* rhombohedral Ba2AgO2Cl in R-3m: r²SCAN+rVV10 shifted to the HSE06 gap zero-frequency electronic refractive index 1.87, high-frequency dielectric constant ε_∞ 3.51, index of refraction n for 589 nm light 1.93, zero-frequency electronic birefringence Δn(0) 0.036, birefringence value (Δn) at λ = 589 nm 0.047, Abbe value 22
* monoclinic cesium rubidium gallium hydride Cs3RbGa4H4 in Pm: DFT-PBEsol mean density of states in a window of roughly ±0.4 eV centred on E_F 0.246 states/eV per atom
* rhombohedral SnSb2Te4 in R-3m: rev-vdW-DF2 mean atomic volume 33 A^3/atom [expt.: volume 31.94 Å³/atom (diffraction)]
* polar orthorhombic ZrO2(100) with a NdGa2(0001) overlayer: r²SCAN+rVV10 with HSE06 band edges (remark: this method failed a lab check: a barrier's change between two metals on one substrate; 4f levels left out) E_c − E_F at the interface 0.93 eV, E_F − E_v at the interface 4.57 eV
* monoclinic magnesium beryllium selenide MgBe2Se3 in Cc: DFT (r2SCAN) rms atomic displacement of magnesium per Cartesian direction at 298 K 0.106 angstrom, rms atomic displacement of beryllium per Cartesian direction at 298 K 0.101 angstrom, rms atomic displacement of selenium per Cartesian direction at 298 K 0.088 angstrom
* monoclinic lithium titanium sulfide Li2TiS3 in C2/m: r²SCAN shifted to the HSE06 gap RI (λ = 589 nm, ⊥ ab plane) 3.54, n_a(589 nm) 4.80, refractive index n_b at 589 nm 4.84
* wurtzite gallium mononitride, fluorine-cadmium pair (F_i–Cd_Ga): hybrid DFT (HSE06) (remark: Cd_Ga–F_i(+1) can rearrange into a lower defect; Cd_Ga–F_i can rearrange into a lower defect; another spin is within 0.1 eV) total magnetic moment in charge state +1 1 μB
* triclinic C12H36AgBiI12N4 in P-1: r²SCAN+rVV10 mean atomic volume 15 A^3/atom [expt.: volume 14.88 Å³/atom (100 K, diffraction)]
* orthorhombic GaAl2P2Sb in Imm2: DFT (LDA) lowest zone-center optical phonon frequency (negative if imaginary) 69.38 cm⁻¹
* Y3NiPt2Zn3 in P-62m: PBEsol+SOC unscreened plasma frequency 3.5 eV, root mean square electron velocity on the Fermi surface 0.34 ×10⁶ m/s, spin-summed Fermi-level DOS 0.79 per eV per atom, λ 0.55, electron–phonon transport coupling constant λ_tr 0.56, energy below which phonons contribute 50% of the transport coupling constant λ_tr 13 meV
* trigonal nickel palladium antimonide Ni3PdSb3 in P-3m1: r²SCAN+rVV10 formation energy from the elements -0.2 eV atom⁻¹
* trigonal sodium lead selenide Na2PbSe2 in P-3m1: DFT (r2SCAN) reciprocal of the direction-averaged inverse hole effective mass 0.873 m_e
* tetragonal Sc5NiAu4 intermetallic in P4/mmm: DFT (r2SCAN) avg. Bader charge (Sc) 1.62 e, avg. Bader charge (Ni) -1.52 e, avg. Bader charge (Au) -1.65 e
* tetragonal LaNi2SbAs in P4/nmm: DFT (r2SCAN) imaginary part of the dielectric constant due to interband transitions at 3 eV 9.7, imaginary part of the dielectric constant due to interband transitions at 5 eV 8.1
* monoclinic NaYbP2O7 in P21/c: DFT (r2SCAN) site-resolved magnetic moment (Yb) 0.95 μB
* tetragonal Cs2KZrOF5 in I4mm: DFT-PBEsol effective mass of electrons 0.48 m_e